Calculated properties

With HSE06 hybrid DFT, we obtain for cubic Rb₂GeF₆ (Fm-3m, No. 225) a computed electronic band gap of 8.77 eV.
With HSE06 hybrid DFT, we obtain for Sn₅S₂Br₆ (C2/m, No. 12) a computed electronic band gap of 1.96 eV.
With GGA-PBEsol, we obtain for FeSi-type MnSi (uniaxial strain ∥ [110]: +3%) a computed electronic band gap of 0.00 eV. When unstrained MnSi (P213) is measured, the band gap is 0 eV (a metal, no gap).
With GGA-PBE, we obtain for ordered Zr₀.₂₅Ti₀.₇₅N (Cmmm, No. 65) a computed electronic band gap of 0.00 eV.
With B3LYP, we obtain for zincblende GaP (F-43m, No. 216) (at p = 8 GPa) a computed electronic band gap of 2.73 eV. In experiments on GaP (cubic, F-43m) at ambient pressure, the band gap is 2.26 eV (300 K).
Calculations on SrAlSiH (P3m1, No. 156) with DD-RSH-CAM with spin-orbit coupling yield a computed electronic band gap of 1.13 eV. When SrAlSiH (P3m1) is measured, the optical gap is 0.63 eV (at an unstated temperature, by optical absorption).
Calculations on zincblende ZnTe with GGA-PBEsol yield a computed electronic band gap of 1.26 eV. Measurements on ZnTe (F-43m) find a band gap of 2.26 eV (bulk).
With G0W0 with spin-orbit coupling, we obtain for Li₄Ga₂Si₂O₉ (P1, No. 1) a computed electronic band gap of 7.41 eV.
Calculations on a 2D slab of InCl with HSE06@PBE yield a computed electronic band gap of 3.52 eV.
With r²SCAN+rVV10, we obtain for PrPd₂Hg₄Tl₃ (I4/mmm, No. 139) (remark: 4f levels left out) a computed electronic band gap of 0.00 eV.
With r²SCAN+rVV10, we obtain for Li₂MnCoP₂ (P-4m2, No. 115) a computed electronic band gap of 0.00 eV.
Calculations on ZrTe₅ (Cmcm, No. 63) with HSE06 hybrid DFT yield a computed electronic band gap of 0.00 eV. When it is measured, the band gap is 0.04 eV (255 K, ARPES).